DFT results

## SrPtSn₂Ge [I4mm]
HSE06 results
calculated band-gap energy: 0.00 eV

## C₃N [Cmmm]
HSE06 results
calculated band-gap energy: 0.00 eV

## Zn3TaVO8 [Cmc21]
PBEsol results
calculated band-gap energy: 2.93 eV

## MgZnO₂ [P4̄m2]
HSE06 results
calculated band-gap energy: 3.68 eV
lab value: Mg0.5Zn0.5O (alloy): band gap = 4.5 eV (film, metastable solid solution)

## BaSrBi4O12 [C2/m]
HSE06 results
calculated band-gap energy: 2.71 eV

## NbNi₂Si₂ [I4/mmm]
WC results
calculated band-gap energy: 0.00 eV

## Rb₄U₃O₈(AsO₄)₂ [P2₁/m]
r²SCAN+rVV10 results
calculated band-gap energy: 2.29 eV

## ZrTi3S8 [R-3m]
HSE06+D3(BJ) results
calculated band-gap energy: 0.56 eV

## ScNbRu₄ [F4̄3m]
HSE06 results
calculated band-gap energy: 0.00 eV

## Ba₃Y₄O₉ [R3]
HSE06 results
calculated band-gap energy: 5.18 eV
lab value: band gap = 5.59 eV (powder, diffuse reflectance)

## MgAl2SnO6 [R3]
HSE06 results
calculated band-gap energy: 5.16 eV

## W₀.₆₁₉Mo₀.₃₈₁S₂ [P6₃/mmc], substitutionally disordered alloy
HSE06 results
calculated band-gap energy: 1.54 eV